DFT results

Ca2CuF8 [C2/m, No. 12] | HSE12 | calculated E_g: 1.55 eV
Be2Cd3Se5 [R3m], on the lattice of Be2Zn3Se5 | TASK | calculated E_g: 2.68 eV
CdMg2ZnS4 [P3m1], P3m1 order with 30% unlike pairs | B3PW91 | calculated E_g: 3.35 eV
Ti3Sn5S12 [Pm] | hybrid DFT (HSE06) | calculated E_g: 0.93 eV
Y2Ag2MgGa2 [P-1, No. 2], C2/m site ordering | hybrid DFT (HSE06) | calculated E_g: 0.00 eV
AgAl(SO4)2 [C2/m, No. 12] | hybrid DFT (HSE06) | calculated E_g: 5.58 eV
NaScTiO4 [Pmc21, No. 26] | r2SCAN+rVV10 | calculated E_g: 3.05 eV
GdNbO4 [C2/c] | hybrid DFT (HSE06) | calculated E_g: 5.25 eV [measured: optical gap 4.93 eV (from a fit that allows for excitons, at an unstated temperature, by diffuse reflectance, on a powder)]
Rb3InH6 [Fm-3m, No. 225], constrained to the Rb3RhH6 lattice | hybrid DFT (HSE06) | calculated E_g: 3.22 eV
Rb2TiTeO6 [R3, No. 146] | hybrid DFT (HSE06) | calculated E_g: 3.95 eV
C19H15BBrNO2 [P-1] | hybrid DFT (HSE06) | calculated E_g: 2.73 eV
VPd2Pt [P4/mmm, No. 123], (100) in-plane biaxial strain of -0.8% | PBEsol+DMFT | calculated E_g: 0.00 eV
NaCaTlSn [F-43m, No. 216] | hybrid DFT (HSE06) | calculated E_g: 0.36 eV
Li4V2OF7 [Cm, No. 8] | hybrid DFT (HSE06) | calculated E_g: 1.33 eV
K2SnWO6 [Fm-3m, No. 225] | r2SCAN50 | calculated E_g: 7.87 eV
WTe0.515S1.485 [R3m, No. 160], configurationally random alloy | hybrid DFT (HSE06) | calculated E_g: 1.60 eV